Compound & Symmetry & Case & Functional & Result & experimental value \\
\hline
Co4PtFe4 & I4/mmm & - & MACE-MPA-0 (machine-learned potential) & enthalpy of formation 0.01 eV per atom & - \\
Mo3Te4 & R-3 & -2% uniaxial strain along [0001] & GGA-PBEsol & volume per atom 24.6 Å³/atom & unstrained Mo3Te4 (R-3): volume 24.94 Å³/atom (293 K, diffraction) \\